Calculations on TaCrP [Pnma, No. 62] with DFT-r2SCAN yield a percentage change in lattice constant a for a volume change of 1% of 0.33, a percent change in lattice parameter b per 1% change in volume of 0.30 and an axial strain ε$_{c}$ (%) at a volume strain of 1% of 0.37. Calculations on SrPd$_{6}$Ga$_{12}$ [R$\bar{3}$m, No. 166] with DFT-r2SCAN yield a mean net atomic charge of Sr from Bader analysis of 1.41 e, a mean net atomic charge of Pd from Bader analysis of -0.75 e and a mean net atomic charge of Ga from Bader analysis of 0.26 e. With r2SCAN shifted to the HSE06 gap, we obtain for CsTlSnO$_{3}$ [C2/c, No. 15] an index of refraction for 589 nm light polarized perpendicular to the bc-plane of 1.95, a n$_{b}$(589 nm) of 2.07 and a n (E ∥ c, λ = 589 nm) of 2.14. With r2SCAN+U, we obtain for majindeite (Mg$_{2}$Mo$_{3}$O$_{8}$) an energy of the nonpolar reference structure relative to the polar phase of 157 meV/atom. With DFT (LDA), we obtain for GaAl$_{2}$P$_{2}$N [Imm2, No. 44] a calculated E$_{gap}$ of 0.78 eV. With r2SCAN+D3(BJ)-ATM, we obtain for Mg2V2I3Br5 [Cm] (remark: not the ground state) a direction-averaged hole mass m$_{h}$ (harmonic mean) of 2.435 mₑ, a largest single-site spin moment (m$_{max}$) of 2.702 μ_B and a ΔE$_{mix}$ vs. P2/m MgVI$_{4}$ and P2/m MgVBr$_{4}$ of 7.356 meV/atom. Calculations on YPtSn$_{2}$ [P4/nmm, No. 129] with DFT-r2SCAN yield a mean imaginary part of the interband dielectric function from 800 to 2500 nm of 17. With r2SCAN with spin–orbit coupling, we obtain for BaTiSiO$_{5}$ [C2/c, No. 15] a valence-band spin splitting Δ$_{v}$ of 0.00 meV, a linear spin-splitting coefficient for holes of 0.00 eV Å, a conduction-band spin splitting Δ$_{c}$ of 0.00 meV and a conduction band spin splitting parameter α$_{c}$ of 0.00 eV Å. With r2SCAN+rVV10, we obtain for BeSe(100) (F$\bar{4}$3m)/BiVO$_{4}$(010) (C2/c) a work of separation per unit area of 1.48 J/m², a shortest distance across the interface of 1.64 Å and a potential step due to the interface dipole of 0.622 eV. With SCAN, we obtain for chalcopyrite-type ZnSiP$_{2}$ a volume of 18.8 Å³ per atom. Calculations on Zr$_{5}$ZnGe$_{3}$ [P6$_{3}$/mcm, No. 193] with DFT-r2SCAN yield a ρλ along the worst axis of 32.8 ×10⁻¹⁶ Ω m². With r2SCAN+rVV10, we obtain for Cs$_{3}$CeY$_{2}$Te$_{6}$ [C2/m, No. 12] a nearest-neighbour bond length d(Y–Te) of 3.11 Å, a nearest-neighbour bond length d(Ce–Te) of 3.20 Å and a nearest-neighbour bond length d(Cs–Te) of 3.74 Å. Calculations on Zr$_{5}$Al$_{3}$C [P6$_{3}$/mcm, No. 193] with DFT-r2SCAN yield an aluminum electric field gradient (V$_{zz}$) of 1.70 ×10²¹ V/m², a quadrupole asymmetry parameter for aluminum of 0.57, a magnitude of e²qQ/h at the Al site of 6.03 MHz, a max. NQR freq. (Al) of 1.71 MHz, a carbon electric field gradient (V$_{zz}$) of -0.35 ×10²¹ V/m² and a quadrupole asymmetry parameter for carbon of 0.00. With r2SCAN with spin–orbit coupling, we obtain for SrCaZnSb$_{2}$ [Cmc2$_{1}$, No. 36] (remark: The undoped crystal's own electrons and holes change the coefficient by 10 μV/K or more up to 10¹⁹ per cm³ at 600 K and up to 10¹⁹ at 900 K, and the second set's often at heavier doping and lower temperature too. Those values, of which some even have their sign reversed, hang on the gap, and on giving electrons and holes the same relaxation time. r2SCAN usually makes a gap too narrow. HSE06 gives these bands a gap of 0.42 eV) an intrinsic thermopower at 600 K of -35 μV/K and an intrinsic thermopower at 900 K of -37 μV/K. Calculations on Mg(OH)F [Pnma, No. 62] with AFQMC on cohesion (against r2SCAN) yield an AFQMC correction to the cohesive energy of -0.02 eV per atom. Calculations on TiTaSbO6 [P-31c] with DFT-r2SCAN yield an electron band mass of 0.96 mₑ. With r2SCAN with HSE06 band edges, we obtain for a F$_{\mathrm{O}}$ center in Sr$_{2}$DyNbO$_{6}$ [P2$_{1}$/c, No. 14] (Wyckoff site 4e at 0.18, 0.02, 0.27, growth conditions giving the lowest defect formation energy) (remark: further charges may be stable) a formation energy (E$_{F}$ = E$_{g}$/2) of -0.87 eV. With a learned potential, we obtain for amorphous Si$_{23.3}$Y$_{12}$O$_{64.7}$ a specific mass of 3.258 g/cm^3, a number density of 71.146 atoms/nm³ and an average cation CN of 4.837. Calculations on Ca$_{3}$AuIn$_{3}$Sn$_{2}$ [P$\bar{6}$2m, No. 189] with DFT-r2SCAN yield an Au 5d orbital occupancy per atom of 9.6, an occupied Au 5d band center relative to the Fermi level of -4.99 eV, an In 5s orbital occupancy per atom of 1.3, an occupied In 5s band center relative to the Fermi level of -5.74 eV, an In 5p orbital occupancy per atom of 2.4 and an occupied In 5p band center relative to the Fermi level of -3.10 eV. With r2SCAN with spin–orbit coupling, we obtain for electrons as charge carriers in Al$_{2}$Te$_{5}$ [C2/m, No. 12] (remark: The undoped crystal's own electrons and holes change the coefficient by 10 μV/K or more up to 10¹⁸ per cm³ at 900 K, and the second set's often at heavier doping and lower temperature too. Those values hang on the gap, and on giving electrons and holes the same relaxation time. r2SCAN usually makes a gap too narrow. HSE06 gives these bands a gap of 1.38 eV) a Seebeck coefficient S at T = 900 K and doping concentration 1e+18 cm⁻³ of -609 μV/K, a Seebeck coefficient S at T = 900 K and doping concentration 1e+19 cm⁻³ of -426 μV/K, a Seebeck coefficient S at T = 900 K and doping concentration 1e+20 cm⁻³ of -242 μV/K and a Seebeck coefficient S at T = 900 K and doping concentration 1e+21 cm⁻³ of -114 μV/K. Calculations on YInO3 [Pnma] (+2.25% shear strain between [001] and [010]) with DFT-PBEsol yield a min. optical phonon freq. at Γ (imag. as negative) of 33.02 cm^-1, a mean high-frequency relative permittivity of 4.665 and a polarization-averaged long-wavelength refractive index of 2.160. Calculations on SnSe [Fmm2, No. 42] (at a pressure of 3 GPa) with r2SCAN+rVV10 yield a volume of 26.2 Å³ per atom. As measured, SnSe (Fm-3m) at ambient pressure has a volume of 27.27 Å³/atom (diffraction). Calculations on Ni$_{2}$(SeO$_{3}$)(SeO$_{4}$) [Cm, No. 8] with r2SCAN+U+rVV10 yield an electron effective mass at 20° from the normal to the ab plane of 2.7 mₑ, an electron effective mass along [010] of 4.6 mₑ and an electron effective mass m$_{e}$* at 20° from a of 13 mₑ. With SevenNet-l3i5 (machine-learned potential), we obtain for CdZn4SeTe4 [Cm] a stiffness matrix element C44 of 15.51 GPa, a Poisson's ratio ν$_{H}$ in the Hill approximation of 0.320, a polycrystalline longitudinal sound velocity of 3.503 km s⁻¹, a speed of sound (shear waves, polycrystal) of 1.802 km s⁻¹ and an elastic-constant Debye temperature T$_{D}$ of 194.2 K.